{"compound": "pyrite-type NiS₂", "method": "DFT (r2SCAN)", "remark": "without LO-TO splitting", "highest optical phonon frequency at Γ [cm-1]": 496, "measured": "highest zone-centre phonon = 490 cm⁻¹ (Raman)"}
{"compound": "monoclinic CGeSn₄", "space_group": "Cm", "method": "PET-OMAD-S (machine-learned potential)", "remark": "without LO-TO splitting", "highest optical phonon frequency at Γ [cm-1]": 583}
{"compound": "orthorhombic B₂CoMo₂", "space_group": "Immm", "system": "(001) biaxial strain, ε_∥ = +1%, ε_⊥ = 0", "method": "PET-OMAD-S (machine-learned potential)", "remark": "without LO-TO splitting", "highest optical phonon frequency at Γ [cm-1]": 593}
{"compound": "rhombohedral SSb₂Se₂", "space_group": "R3m", "method": "r2SCAN+rVV10", "remark": "has imaginary modes; without LO-TO splitting", "highest optical phonon frequency at Γ [cm-1]": 257}
{"compound": "PtIr2Cu3", "space_group": "P-6m2", "system": "+0.75% biaxial strain in the (0001) plane", "method": "DFT (r2SCAN)", "remark": "without LO-TO splitting", "highest optical phonon frequency at Γ [cm-1]": 237}
{"compound": "Ba2ZrGeO6", "space_group": "Fm-3m", "method": "DFT (PBEsol)", "remark": "without LO-TO splitting", "highest optical phonon frequency at Γ [cm-1]": 748}
{"compound": "monoclinic As₂O₇V", "space_group": "P2₁", "method": "r2SCAN+U", "remark": "without LO-TO splitting", "highest optical phonon frequency at Γ [cm-1]": 982}
{"compound": "rhombohedral Pb₅SeTe₄", "space_group": "R3m", "method": "DFT (r2SCAN)", "remark": "without LO-TO splitting", "highest optical phonon frequency at Γ [cm-1]": 154}
{"compound": "trigonal Mg₂O₄Si", "space_group": "P-3m1", "system": "uniaxial strain ε = +1.2% along [11-20]", "method": "DFT (r2SCAN)", "remark": "without LO-TO splitting", "highest optical phonon frequency at Γ [cm-1]": 982, "measured": "unstrained Mg2O4Si (Fd-3m): highest zone-centre phonon = 834 cm⁻¹ (Raman)"}
{"compound": "trigonal AlAsGa₂Sb₂", "space_group": "P3m1", "system": "at the lattice parameters of Ga₂AlPSb₂", "method": "DFT (PBEsol)", "remark": "without LO-TO splitting", "highest optical phonon frequency at Γ [cm-1]": 340}
{"compound": "hexagonal AsCeNi", "space_group": "P6₃/mmc", "method": "SevenNet-0 (machine-learned potential)", "remark": "without LO-TO splitting", "highest optical phonon frequency at Γ [cm-1]": 249}
{"compound": "trigonal MgO₆TeZr", "space_group": "P-31c", "method": "DFT (r2SCAN)", "remark": "without LO-TO splitting", "highest optical phonon frequency at Γ [cm-1]": 695}
{"compound": "orthorhombic Cd₃Mg₂STe₄", "space_group": "Imm2", "method": "DFT (r2SCAN)", "remark": "without LO-TO splitting", "highest optical phonon frequency at Γ [cm-1]": 289}
{"compound": "hexagonal Ba₂NbO₆Rh", "space_group": "P6₃/mmc", "method": "DFT (r2SCAN)", "remark": "without LO-TO splitting", "highest optical phonon frequency at Γ [cm-1]": 811}
{"compound": "MoO2F2", "space_group": "Pmc21", "method": "r2SCAN+rVV10", "remark": "has imaginary modes; without LO-TO splitting", "highest optical phonon frequency at Γ [cm-1]": 1030}
{"compound": "rhombohedral Cd₂Pb₃S₅", "space_group": "R-3m", "method": "PET-OMAD-S (machine-learned potential)", "remark": "without LO-TO splitting", "highest optical phonon frequency at Γ [cm-1]": 252}